Computed values

## Pb2V3O9 in No. 9
the RPA on the spins' coupling (on r²SCAN+U's orbitals) results
remark: too small to rank the orders
lead of parallel spins by the RPA: -1 meV per magnetic atom

## Pt2AgZn in P4/mmm, at 6 GPa
PET-OMat-S (machine-learned potential) results
lowest optical phonon at the zone centre (negative if imaginary): 75.39 cm⁻¹

## majindeite (Mg2Mo3O8)
r²SCAN results
volume: 10.9 Å³ per atom
experimental value: volume 10.93 Å³/atom (293 K, diffraction)

## Zr4InPN2 in P-6m2
r²SCAN results
interband ε2 (0.5 eV): 51
interband ε2 (0.75 eV): 38
interband ε2 (1 eV): 36
interband ε2 (1.25 eV): 33
interband ε2 (1.5 eV): 26
interband ε2 (2 eV): 20

## ScMo2 in No. 227
r²SCAN results
remark: metallic, and in good metals electrons carry most of the heat
electronic thermal conductivity by Wiedemann Franz at 300 K: 32 W/(m K)
bulk over shear modulus: 3.16
longitudinal sound speed: 5.74 km/s
transverse sound speed: 2.71 km/s
mean sound speed: 3.05 km/s
Debye temperature: 346 K
minimum lattice thermal conductivity: 0.90 W/(m K)

## PtTi/amorphous HfO2 interface
r²SCAN results
remark: a learned potential made the glass; this method failed a lab check: effective work function on HfO₂
effective work function: 3.775 eV

## Pd5Ag2Sn in I4/mmm
r²SCAN results
resistivity times mean free path along worst axis: 31.1 ×10⁻¹⁶ Ω m²

## BiGaS3 in No. 40
r²SCAN + spin-orbit coupling results
undoped conductivity over relaxation time (900 K): 0.00039 ×10¹⁸ per Ω m s

## Sc3AlSi2 in No. 71
r²SCAN results
formation energy: -0.72 eV per atom

## NaTaVO5 in No. 15
r²SCAN+U results
energy above hull: 62 meV/atom
density: 5.30 g/cm³
formation energy with spin-orbit coupling: -2.735 eV/atom

## Ba2SrSc2O6 in No. 139
r²SCAN results
field gradient Vzz (Ba): -7.00 ×10²¹ V/m²
field gradient's asymmetry (Ba): 0.00
quadrupole coupling size (Ba): 40.0 MHz
highest NQR line (Ba): 20.0 MHz
field gradient Vzz (Sr): -3.32 ×10²¹ V/m²
field gradient's asymmetry (Sr): 0.00

## Zr2Fe7 in No. 12
r²SCAN results
magnetic moment: 1.73 μB per atom

## C6H8Cl2F3N3 in No. 63
r²SCAN+rVV10 results
electron density of states mass: 7.8 m_e
effective density of conduction states at 300 K: 5.4e+20 per cm³
distance to the next conduction band: 0.14 eV
hole mass: 1.3 m_e
hole density of states mass: 2.7 m_e
effective density of valence states at 300 K: 1.1e+20 per cm³

## MgGa2Se2S2 in No. 166, Si_Ga
r²SCAN+rVV10 with HSE06 band edges results
remark: further charges may be stable
unpaired electrons (charge +1): 0.00
unpaired electrons (charge 0): 1

## Cd3Te2Se in No. 9, H_i, defect formation energy minimized over growth conditions
r²SCAN+rVV10 with HSE06 band edges results
formation energy with Fermi level at valence band top (charge +1): 0.94 eV
formation energy with Fermi level at valence band top (charge -1): 3.31 eV

## SmAsO4 in No. 88, biaxially strained by +0.8% in the (001) plane
r²SCAN results
volume: 12.5 Å³ per atom

## AgTeO4 in P21/c
r²SCAN results
mean spins with what they induce (Ag): 0.69 μB

## La3MgSn12 in No. 123
r²SCAN results
volume: 27.1 Å³ per atom

## CaPO3 in No. 14, at a temperature of 300 K
r²SCAN results
median speed (heat carriers along the worst direction): 1.9 km/s
median lifetime (heat carriers along the worst direction): 11 ps

## Rh2ZnIn in No. 123
r²SCAN results
colour CIELAB (L*): 78
colour CIELAB (a*): -1
colour CIELAB (b*): 3
colour CIELAB (C*): 3

## HoRh2B2C(100) slab in No. 139, 3.7 Å thick film
r²SCAN results
remark: not the ground state
surface energy: 1.77 J/m²

## Fr2TcF7 in No. 15
r²SCAN results
formation energy: -2.69 eV per atom

## xenotime YPO4 in No. 141
r²SCAN results
isochoric specific heat at 298 K: 0.535 J/(g K)

## V12AuAl3 in No. 47
r²SCAN results
magnetic moment: 0.00 μB per atom

## RuSbAs in P21/c
r²SCAN results
energy above hull: 20 meV/atom
cohesive energy: 4.25 eV/atom
density: 8.62 g/cm³
formation energy with spin-orbit coupling: -0.347 eV/atom
experimental value: RuSbAs (loellingite, Pnnm): density 8.45 g/cm³ (298 K)

## Ba2Fe2OS2F2 in No. 139
r²SCAN results
free path beyond which half of the heat is carried at 300 K by the Boltzmann equation in r2SCAN: 19.6 nm
share of the heat-carrying phonons' scattering that is by four-phonon collisions at 300 K by the Boltzmann equation in r2SCAN: 10.7 %

## Cs2VCl4F2 in No. 12
HSE06 results
theoretical band gap: 3.06 eV

## K3BiO4 in No. 2
r²SCAN results
electron effective mass: 0.69 electron masses

## LaPdPt in No. 63
r²SCAN results
states at the Fermi level per eV per atom of its element (La 5d): 0.41
states at the Fermi level per eV per atom of its element (La 4f): 0.041
states at the Fermi level per eV per atom of its element (Pd 4d): 0.070
states at the Fermi level per eV per atom of its element (Pt 5d): 0.12

## C6H4N2S2 in No. 14
r²SCAN+rVV10 results
volume: 11.9 Å³ per atom
experimental value: volume 12.59 Å³/atom (293 K, diffraction)

## Pbam Bi2Al4O9(010) covered by P6_3/m Si3N4(10-10)
r²SCAN+rVV10 results
work of separation: 2.54 J/m²
shortest distance across: 1.61 Å
interface dipole: 2.04 eV

## MnAu4 in C2/m
r²SCAN results
nearest neighbours (Au–Au): 2.79 Å
nearest neighbours (Mn–Au): 2.81 Å